DFT results

tetragonal Co2 Ga1 Mn1 [P4/mmm]; DFT (r2SCAN); magnetic moment at the Co site: 0.84 μ_B; magnetic moment at the Mn site: 3.07 μ_B; magnetic moment at the Ga site: -0.08 μ_B [experiment: Co2 Ga1 Mn1 (L2_1, Fm-3m): ordered moment = 0.5 μB (for Co); Co2 Ga1 Mn1 (L21, Fm-3m): ordered moment = 3 μB (for Mn)]
NiAlCrO4 [P4122]; r2SCAN+U; average on-site IFC (Ni): 231 N/m; average on-site IFC (Al): 377 N/m; average on-site IFC (Cr): 387 N/m; average on-site IFC (O): 257 N/m
ZrN on AlP(001); DFT (r2SCAN); interface energy per unit area: 1.56 J/m2
CrCo2 [Cmcm], +2% biaxial strain in the (001) plane; r2SCAN+rVV10; cell volume per atom: 10.5 Å³ per atom
cubic perovskite BaZrO3, point defect F_O, at the defect's most favorable μ limit; r2SCAN with HSE06 band edges (remark: further charges may be stable); formation energy with the Fermi level at midgap: -1.37 eV
tetragonal Ag1 Pd9 V2 [P4/mmm]; DFT (r2SCAN); partial DOS of V 3d states at EF per eV and V atom: 1.88; partial DOS of Pd 4d states at EF per eV and Pd atom: 0.72; partial DOS of Ag 4d states at EF per eV and Ag atom: 0.13
tetragonal Al2 Cr1 Mn1 [P4mm]; vdW-DF2; density of states N(E) averaged over approximately EF ± 0.2 eV: 0.395 states/eV per atom; average band velocity magnitude at EF: 2.802 10⁵ m/s
cubic Hf2 Re1 Rh1 [Fm-3m]; DFT (r2SCAN); reflectivity at 450 nm: 43 %; reflectivity at 550 nm: 53 %; reflectivity at 633 nm: 58 %; reflectivity at 650 nm: 59 %
Ba5Sr24 [R3m]; DFT (r2SCAN); cell volume per atom: 60.1 Å³ per atom
triclinic C14H18Cl2N2O2 [P-1]; r2SCAN+rVV10; 2p-projected electron count per N site in the occupied bands: 3.9; occupied N 2p band centre relative to the VBM: -8.24 eV; 3p-projected electron count per Cl site in the occupied bands: 5.7; occupied Cl 3p band centre relative to the VBM: -1.57 eV
pyrite-type NiS2 [Pa-3]; rev-vdW-DF2; spin moment of nickel: 0.51 μ_B [experiment: ordered moment = 1.17 μB (for Ni, 4.2 K, neutron powder diffraction)]
orthorhombic Cr1 Mo1 Pt1 Ru1 [Pmmm]; r2SCAN + SOC; Mo orbital moment for magnetization along the c axis: -0.019 μ_B; Ru orbital moment for magnetization along the c axis: 0.001 μ_B
tetragonal SiS2, uniaxial strain ε = +0.5% along [100]; DFT-PBEsol; lowest zone-centre optic mode frequency (negative when imaginary): 113.9 cm⁻¹
tetragonal I2 In1 K1 [P4/mmm]; r2SCAN+rVV10; first-neighbor distance r(In–I): 3.47 Å; first-neighbor distance r(K–I): 3.47 Å
W5Ta [P4/mmm]; SCAN; theoretical band-gap energy: 0.00 eV
amorphous Ge30Te43Se27; r2SCAN+rVV10 (remark: a learned potential made the glass); mean Z*_Ge: 2.25 e; mean Z*_Se: -1.57 e; mean Z*_Te: -0.59 e
orthorhombic Ba1 Cu2 O10 Sr1 Y4 [Pmc21]; DFT (r2SCAN); formation energy per atom: -2.98 eV per atom
orthorhombic C1 Cr2 V1 [Cmcm]; DFT (r2SCAN); electric field gradient (EFG) Vzz at vanadium nuclei: 1.81 ×10²¹ V/m²; asymmetry parameter η of the V EFG tensor: 0.31; magnitude of CQ(V): 2.28 MHz; highest-frequency V NQR line: 0.484 MHz; electric field gradient (EFG) Vzz at chromium nuclei: 1.68 ×10²¹ V/m²; asymmetry parameter η of the Cr EFG tensor: 0.78
Zn4OF6 [P42/nmc]; DFT (r2SCAN); band gap pressure coefficient: 40.8 meV/GPa; theoretical V(dE_g/dV): -4.18 eV; theoretical direct-gap volume deformation potential aV: -1.95 eV; bulk modulus: 103 GPa
BaCuZn4 [C2/m]; DFT (r2SCAN); g(EF): 0.45 per eV per atom
Sr4CrRe2O12 [R-3m]; r2SCAN+U; resistivity–mean free path product along the worst axis: 123 ×10⁻¹⁶ Ω m²; transport spin polarization: -100 %
orthorhombic Cu1 Ir1 La1(2 1 0) slab [Pnma]; DFT (r2SCAN); surface energy σ: 1.00 J/m2
tetragonal Pd3 Pt1 Si4 Sr2 [P-4m2]; DFT (r2SCAN); width of the energy range where the principal components of Re ε differ in sign: 0.00 eV; average interband ε₂ between 800 and 2500 nm: 37
monolayer ZrS3 on Sb(01-12); r2SCAN+rVV10; energy per unit area to separate the interface into unrelaxed slabs: 0.347 J/m2; contact work function: 4.236 eV